We ran r2SCAN on Ga2NiLa2 (space group C2/m) (remark: metallic, and in good metals electrons carry most of the heat) and found that its bulk modulus divided by modulus of rigidity is 4.15, its longitudinal wave velocity is 3.45 km s⁻¹, its shear wave velocity is 1.48 km s⁻¹, its v_m is 1.67 km s⁻¹, its Debye characteristic temperature is 172 K and its glass limit of κ_lat is 0.43 W/(m K).
We ran r²SCAN+rVV10 on Bi3SnPt4Sr2 (space group P-4m2) and found that its imaginary dielectric function ε_2 (interband only) at 0.5 eV is 66, its imaginary dielectric function ε_2 (interband only) at 0.75 eV is 43, its imaginary dielectric function ε_2 (interband only) at 1 eV is 22, its imaginary dielectric function ε_2 (interband only) at 1.25 eV is 18, its imaginary dielectric function ε_2 (interband only) at 1.5 eV is 17 and its imaginary dielectric function ε_2 (interband only) at 2 eV is 16.
When amorphous Zr87Sc13 oxynitride with 49% N is calculated with r²SCAN+rVV10 (remark: a learned potential made the glass), the ε_∞ is 6.38 and the static dielectric constant is 27.5.
We ran r2SCAN on the Mössbauer hyperfine parameters of 99Ru in Zn15Ru2La2 (space group R-3m) and found that its Ru IS vs. Ru metal is -0.51 mm/s, its nuclear quadrupole coupling constant of ruthenium is 0.34 mm/s, its principal EFG component V_zz at the Ru site is 4.38 ×10²¹ V/m² and its asymmetry parameter of the electric field gradient at Ru is 0.00.
When ScLuSe2O6F2 (space group Pm) is calculated with PBEsol, the E_form is -2.36 eV atom⁻¹.
When VZnCaF6 (space group P-31c) is calculated with HSE06, the high-frequency relative permittivity is 2.18, the refraction index is 1.48, the Δn is 0.031, the below-gap reflectance is 0.037 and the electronic dipole polarizability is 8.03 Å³ per formula unit.
We ran r²SCAN+rVV10 on Cu2GeF8 (space group C2/m) and found that its magnetic moment is 0.00 μB/atom.
We ran r2SCAN on ThAgIn (space group P63/mmc) and found that its shortest Ag–In bond length is 2.88 Å and its shortest Th–Ag bond length is 3.35 Å.
When ordered GeTe0.75Se0.25 (space group R3m) is calculated with HSE06 with spin–orbit coupling, the σ_aa/τ at zero doping and T = 300 K is 0.0010 ×10¹⁸ per Ω m s, the σ_aa/τ at zero doping and T = 600 K is 0.16 ×10¹⁸ per Ω m s, the σ_aa/τ at zero doping and T = 900 K is 1.1 ×10¹⁸ per Ω m s, the undoped electrical conductivity over relaxation time along the c axis at room temperature is 0.0014 ×10¹⁸ per Ω m s, the undoped electrical conductivity over relaxation time along the c axis at 600 K is 0.17 ×10¹⁸ per Ω m s and the undoped electrical conductivity over relaxation time along the c axis at 900 K is 1.0 ×10¹⁸ per Ω m s.
When ordered ZnS0.6Te0.4 (space group C2) (-1.5% uniaxial strain along [010]) is calculated with r2SCAN, the E_strain is 0.829 meV atom⁻¹ and the tension-positive uniaxial stress is -0.763 GPa.
When K2HI (space group Pnma) is calculated with r²SCAN+rVV10, the calculated smallest direct band-gap energy E_g,dir is 4.02 eV and the calculated band gap with SOC is 4.02 eV.
We ran r2SCAN on Al8Sr3 (space group Immm) and found that its plasma energy is 3.57 eV, its Fermi-surface rms average of v_F is 5.41 ×10⁵ m/s, its λ × ρ_0 is 22.0 ×10⁻¹⁶ Ω m², its minimum plasma energy ħω_p is 1.66 eV, its max. plasma freq. is 4.73 eV and its figure of merit ρλ along the optimal transport axis is 12.3 ×10⁻¹⁶ Ω m².
We ran r²SCAN+U on Ga2MnTeO8 (space group Cmmm) (at 600 K) and found that its 50% quantile of the κ_L-weighted phonon frequency distribution for a 100 nm grain size is 139 1/cm and its 90% quantile of the κ_L-weighted phonon frequency distribution for a 100 nm grain size is 361 1/cm.
We ran r²SCAN with hybrid band edges on a-Nd2Si2O7/GaN (remark: a learned potential made the glass; this method failed a lab check: barrier for electrons; 4f levels left out) and found that its conduction-edge offset (Nd2Si2O7 minus GaN) is 2.571 eV.
When D019 AlMg3 is calculated with r2SCAN, the G is 19.1 GPa, the modulus of elasticity in tension is 50.6 GPa, the Poisson's coefficient ν is 0.33, the mass per unit volume is 2.01 g cm⁻³, the incompressibility K is 48.4 GPa and the universal elastic anisotropy (A_U) is 0.25.
When TaGaO4 (space group Pnc2) is calculated with r2SCAN, the calculated E_g (nonpolar reference) is 3.51 eV.
When the AlAs1−xPx (x = 0.25)/InxAl1−xP (x = 0.375) heterojunction on GaAs(001) is calculated with HSE06 with spin–orbit coupling, the conduction-band offset (In0.375Al0.625P minus AlAs0.75P0.25) is 0.032 eV, the valence-band offset (AlAs0.75P0.25 minus In0.375Al0.625P) is 0.168 eV, the calculated bandgap of AlAs0.75P0.25 is 1.941 eV and the calculated bandgap of In0.375Al0.625P is 2.141 eV.
When Ba8As5I (space group I-4) is calculated with r²SCAN+rVV10, the avg. Bader charge (Ba) is 1.27 e, the avg. Bader charge (As) is -1.86 e and the avg. Bader charge (I) is -0.85 e.
When W2HfC2 (space group R-3m) is calculated with r2SCAN, the ρ × λ parallel to the c axis is 8.270 10⁻¹⁶ Ω m².
When La2Sr3N4 (space group C2/m) is calculated with r2SCAN, the solar absorptivity of the opaque material is 74 %, the visible light transmission (VLT) through a 10 nm film is 55 %, the width of the photon-energy range with hyperbolic dispersion is 0.00 eV and the interband ε_2 averaged over 800–2500 nm is 4.2.
When Bi3Y4 (space group I-43d) is calculated with r²SCAN+rVV10, the unsigned on-site spin magnetic moment (Y, w/ SOC) is 0.37 Bohr magnetons and the spin contribution to the total magnetic moment with SOC is 2.96 μB per formula unit.
When SrMnSe2O8 (space group R-3) is calculated with r²SCAN+U, the conduction-band density-of-states effective mass is 0.31 m_0, the effective conduction band density of states (300 K) is 4.3e+18 cm^-3, the energy difference from the first conduction band to the next with the same spin is 1.40 eV, the energy offset to the CBM of the other spin channel is 0.23 eV, the hole mass is 6.5 m_0 and the hole DOS mass m_dh is 7.4 m_0.
We ran HSE06 on Fr2KYCl6 (space group Fm-3m) and found that its calculated smallest direct band-gap energy E_g,dir is 6.40 eV, its calculated band gap with SOC is 6.37 eV and its calculated direct gap E_g,dir with spin-orbit coupling included is 6.37 eV.
We ran r2SCAN on Co23B6 (space group Fm-3m) and found that its atomic volume is 9.6 Å^3/atom. Experiment gives it a volume of 9.87 Å³/atom (diffraction).